[HSE06 hybrid DFT] glassy Al40O60 (at.%), Ce dopant on an Al site, site-averaged (remark: this method failed its lab check; a learned potential made the glass; the carrier often lies away from the defect; often metastable): ε(-1/0) − E_v = 5.57 eV, E_c − ε(-1/0) = -0.11 eV
[r²SCAN+U] Sr8Ti7O20(O2)2 (space group P-1): E_form = -3.25 eV atom⁻¹
[DD-RSH-CAM] zinc-blende ZnSe (space group F-43m), Hf dopant on a Zn site: ε(+1/+2) − E_v = 2.05 eV, E_c − ε(+1/+2) = 1.00 eV
[r²SCAN shifted to the HSE06 gap + spin-orbit coupling] Tl5TaS4Cl2 (space group Amm2): computed energy difference ΔE (absorption onset minus band gap) = 0.56 eV, lowest photon energy with direct absorption coefficient α_dir ≥ 10 μm⁻¹ = 3.08 eV, direct absorption coefficient at 589 nm = 0.00 per μm, η_max of an ideal 0.5 μm thick solar cell (direct transitions only) = 8.8 %
[r²SCAN+rVV10 with HSE06 band edges] RbPrSe2 (10-14) [R-3m] on top of Cu2O (110) [Pn-3m] (remark: 4f levels left out): valence-band edge of RbPrSe2 above that of Cu2O = -0.0128 eV, conduction-band edge of RbPrSe2 above that of Cu2O = 0.550 eV
[r2SCAN meta-GGA] SrCa2WO6 (space group R-3): volume = 14.2 Å³/atom
[r2SCAN meta-GGA] Li2CdSiSe2Te2 (space group Fmm2): lowest zone-center optical phonon frequency (negative if imaginary) = 44.46 cm-1
[r²SCAN+rVV10] Bi2Se3 (space group R-3m): lattice contribution to the thermal conductivity along a at room temperature (Boltzmann transport, r2SCAN functional) = 2.66 W/m-K, phonon thermal conductivity along b at room temperature from r²SCAN Boltzmann transport calculations = 2.66 W/m-K, κ_L along c at room temperature (r2SCAN-BTE) = 0.80 W/m-K, phonon mean-free-path at a normalised accumulated thermal conductivity of 0.5 at room temperature (Peierls–Boltzmann equation, r²SCAN) = 33.4 nm, average lattice thermal conductivity κ_L at room temperature without isotope scattering (Boltzmann transport equation, r2SCAN) = 2.04 W/m-K, τ_4ph⁻¹/τ_tot⁻¹ for heat-carrying modes (r2SCAN-BTE, T = 300 K) = 6.0 %; vs lab value: thermal conductivity = 2.39 W/(m K) (in the basal plane, 300 K, less the electrons' part, lattice part), thermal conductivity = 2.4 W/(m K) (298 K)
[r2SCAN meta-GGA] Na3BiO4 (space group P2/c): volume = 12.9 Å³/atom; vs lab value: volume = 13.08 Å³/atom (diffraction)
[DFT (PBEsol)] HZn2PS5 (space group P-1): hole effective mass (harmonic mean over directions) = 1.088 m_0
[r2SCAN meta-GGA] LaRhIr (space group Imma): smallest iridium–iridium separation d_min = 2.70 Å, smallest rhodium–rhodium separation d_min = 2.72 Å, La–Rh nearest-neighbor distance = 3.17 Å
[r²SCAN+rVV10 shifted to the HSE06 gap] CsPuHCl6 (space group P1): index of refraction at 48° to the b-axis for a wavelength of 589 nm = 1.69, refractive index at 589 nm in a direction 39° from the a axis = 1.78, RI at 589 nm (33° from the c axis) = 1.80
[r2SCAN meta-GGA] Fe6Zn (space group R-3m): volume = 11.9 Å³/atom
[r²SCAN + spin-orbit coupling] YNbPt2Sn2 (space group Pmn21), holes (remark: The undoped crystal's own electrons and holes change the coefficient by 10 μV/K or more up to 10¹⁸ per cm³ at 600 K and up to 10¹⁹ at 900 K, and the second set's often at heavier doping and lower temperature too. Those values, of which some even have their sign reversed, hang on the gap, and on giving electrons and holes the same relaxation time. HSE06 gives these bands a gap of 0.93 eV): Seebeck coefficient (1e+18 cm⁻³ doping, 600 K) = 481 μV/K, Seebeck coefficient (1e+19 cm⁻³ doping, 600 K) = 428 μV/K, Seebeck coefficient (1e+20 cm⁻³ doping, 600 K) = 235 μV/K, Seebeck coefficient (1e+21 cm⁻³ doping, 600 K) = 80 μV/K
[r2SCAN meta-GGA] La3UO6Cl3 (space group P6_3/m): F_vib including zero-point energy at 50 K = 47 meV atom⁻¹, F_vib including zero-point energy at 100 K = 44 meV atom⁻¹, F_vib including zero-point energy at 200 K = 29 meV atom⁻¹, F_vib including zero-point energy at 298 K = 5 meV atom⁻¹, F_vib including zero-point energy at 600 K = -108 meV atom⁻¹, F_vib including zero-point energy at 1000 K = -316 meV atom⁻¹
[r²SCAN+rVV10 shifted to the HSE06 gap] LiGe3SbTe5 (space group R3m): refractive index in the long-wavelength limit = 5.47, ε_∞ = 29.9, n(589 nm) = 6.26, optical anisotropy Δn in the long-wavelength limit = 0.517, Δn(589 nm) = 2.060, lowest photon energy with direct absorption coefficient α_dir ≥ 1 μm⁻¹ = 1.07 eV